DFT results

Q: What does HSE06 give for C₂₀H₁₈O₂ in P1̄?
A: The theoretical direct band gap is 4.70 eV and the theoretical E_g (with SOC) is 4.70 eV.

Task: estimate the GW (G₀W₀@r2SCAN) result for CrTaO₄ (chromium tantalum oxide) in I4₁md.
Answer: theoretical direct band gap 3.44 eV, theoretical E_g (with SOC) 3.40 eV, Z factor at the valence band edge 0.71 and spectral weight of the quasiparticle peak at the CBM 0.75
When CrTaO4 (alloy, P42/mnm) is measured, the band gap is 2.82 eV (UV-vis diffuse reflectance).

Task: estimate the HSE06 result for K₅AgCl₆ (potassium silver chloride) in C2/m.
Answer: theoretical direct band gap 5.01 eV and theoretical E_g (with SOC) 4.92 eV

Q: What does r2SCAN+rVV10 give for Cs₄OCl₂ in C2/m?
A: The theoretical direct band gap is 2.25 eV.

Task: estimate the HSE06 result for UTlOBr₄ in C2/m.
Answer: theoretical direct band gap 2.78 eV

Task: estimate the HSE06 result for Tl₃AsSe₃ in R3m.
Answer: theoretical direct band gap 1.43 eV
When it is measured, the band gap is 1.3 eV.

Task: estimate the HSEsol result for α-Li₃BO₃.
Answer: theoretical direct band gap 7.26 eV

Task: estimate the HSE06 result for LuHO in F4̄3m.
Answer: theoretical direct band gap 5.60 eV and theoretical E_g (with SOC) 4.98 eV